Q: What does PBEsol give for ordered Ga0.5Al0.5BN2 in Pm, No. 6?
A: The cell volume per atom is 8 Å³/atom.

Task: estimate the mBEEF result for CN in Pnnm, No. 58 (-4.5% biaxial strain in the (010) plane).
Answer: cell volume per atom 6 Å³/atom

As measured, CrO2 (P42/mnm) has a volume of 9.50 Å³/atom (diffraction).
Q: What does HSE06 give for rutile CrO2 in P42/mnm?
A: The cell volume per atom is 9 Å³/atom.

Task: estimate the r2SCAN result for Hf3TiN4 in R-3m.
Answer: cell volume per atom 11 Å³/atom

Q: What does PET-MAD-S 1.6 (machine-learned potential) give for RbCuZnSe2 in Cmme, No. 67?
A: The cell volume per atom is 26 Å³/atom.

Q: What does r2SCAN give for Nb4InSnC2 in P-6m2, No. 187?
A: The cell volume per atom is 16 Å³/atom.

In experiments on AgZr3 (P4/mmm), the volume is 20.78 Å³/atom (diffraction).
Task: estimate the HSE06 result for AgZr3 in P-6m2, No. 187.
Answer: cell volume per atom 22 Å³/atom

Q: What does r2SCAN give for Pb4SnSe2Te3 in R3m, No. 160 (-3% biaxial strain in the (0001) plane)?
A: The cell volume per atom is 31 Å³/atom.

Task: estimate the PBEsol result for RuPb2 in I4/mcm, No. 140.
Answer: cell volume per atom 21 Å³/atom

Task: estimate the HSE06 result for Ac2MgGeO6 in Cmc21.
Answer: cell volume per atom 15 Å³/atom

Experimentally, KNaThF6 (P-3) has a volume of 15.10 Å³/atom (diffraction).
Q: What does r2SCAN give for KNaThF6 in P-3, No. 147?
A: The cell volume per atom is 15 Å³/atom.

Q: What does r2SCAN+U give for AlGeTaO6 in P42nm, No. 102?
A: The cell volume per atom is 10 Å³/atom.